Computed values

Q: What does r2SCAN+rVV10 with HSE06 band edges give for a cubic RuSe2(100)/cubic ZnGa2O4(100) heterostructure?
A: The valence band offset E_v(RuSe2) − E_v(ZnGa2O4) is 2.60 eV and the conduction band offset E_c(RuSe2) − E_c(ZnGa2O4) is -0.597 eV.

Task: estimate the HSE06 result for tetragonal KAlTe2 [No. 140].
Answer: calculated VBM–CBM gap 2.4 eV

Task: estimate the r2SCAN result for a neutral In vacancy in IrIn2 [Fddd] (site 16g at 0.12 0.12 0.54, In-rich).
Answer: unrelaxed E_form 2.06 eV and change in total magnetization 0.0 Bohr magnetons

Q: What does r2SCAN give for LaYPd4 [Cmcm]?
A: The mean net atomic charge of La from Bader analysis is 1.48 e, the mean net atomic charge of Y from Bader analysis is 1.68 e and the mean net atomic charge of Pd from Bader analysis is -0.79 e.

Task: estimate the r2SCAN result for a (112)-oriented tetragonal Mg2NiBeGe2 surface [No. 115] (non-spin-polarized).
Answer: work function φ 4.3 eV

Q: What does r2SCAN+D4 give for a (100)-oriented monoclinic Nb2O3I4 surface [No. 15]?
A: The surface ionization potential is 5.9 eV.

Task: estimate the HSE06 result for monoclinic Al3BNP3 [No. 8].
Answer: calculated VBM–CBM gap 1.0 eV

Task: estimate the r2SCAN+rVV10 result for rhombohedral MgCN2(01-12) with a rhombohedral Th3N4(0001) overlayer.
Answer: W_sep 0.88 J/m^2, shortest nearest-neighbour distance across the interface 2.21 Å and interfacial dipole -0.05 eV

Q: What does r2SCAN give for tetragonal La2MgIr4Sn3 [No. 115]?
A: The wavelength at the reflectance minimum is 670 nm and the dip reflectance is 47 %.

Q: What does HSE06 give for Pb on Bi's site in BaBi2B4O10 [P21/c] (site 4e at 0.27 0.65 0.63)?
A: The (+1/0) level relative to the valence band maximum is 0.89 eV, the (+1/0) level's depth below the conduction band minimum is 3.81 eV, the (0/-1) level relative to the valence band maximum is 1.18 eV and the (0/-1) level's depth below the conduction band minimum is 3.52 eV.

Task: estimate the r2SCAN+rVV10 result for Ce4O4Br3Cl [Amm2].
Answer: hole effective mass along the b axis 11 m_0 and m_h* along a 46 m_0

Task: estimate the HSE06 result for orthorhombic LiGe2N3 [No. 36].
Answer: calculated VBM–CBM gap 4.4 eV
Experiment gives it a band gap of 4.16 eV.

Q: What does r2SCAN with spin–orbit coupling give for holes in HfGeTe [P4/nmm] (remark: The undoped crystal's own electrons and holes change the coefficient by 10 μV/K or more up to 10²¹ per cm³ at 300 K, up to 10²¹ at 600 K and up to 10²¹ at 900 K, and the second set's often at heavier doping and lower temperature too. Those values, of which some even have their sign reversed, hang on the overlap, and on giving electrons and holes the same relaxation time. r2SCAN can close a real gap. HSE06 gives these bands no gap)?
A: The maximum power factor divided by relaxation time at 900 K is 1.9 ×10¹⁰ W/(m K² s).

Task: estimate the HSE06 result for tetragonal Rb5Te3 [No. 87].
Answer: calculated smallest direct band-gap energy E_g,dir 1.18 eV, calculated E_g (with SOC) 0.92 eV and calculated direct gap E_g,dir with spin-orbit coupling included 1.05 eV

Task: estimate the r2SCAN result for tetragonal HfRh5Zn2 [No. 139].
Answer: V_zz at the Hf nucleus -0.69 ×10²¹ V/m², Hf quadrupolar asymmetry parameter η_Q 0.00, magnitude of the Hf quadrupole coupling constant 56.4 MHz, frequency of the uppermost Hf NQR line 12.1 MHz, V_zz at the Zn nucleus -0.67 ×10²¹ V/m² and Zn quadrupolar asymmetry parameter η_Q 0.00

Task: estimate the r2SCAN result for SrO2 [C2/c].
Answer: heat of formation -2.1 eV per atom
In experiments on SrO2 (I4/mmm), the formation enthalpy is -633.4 kJ/mol (298 K).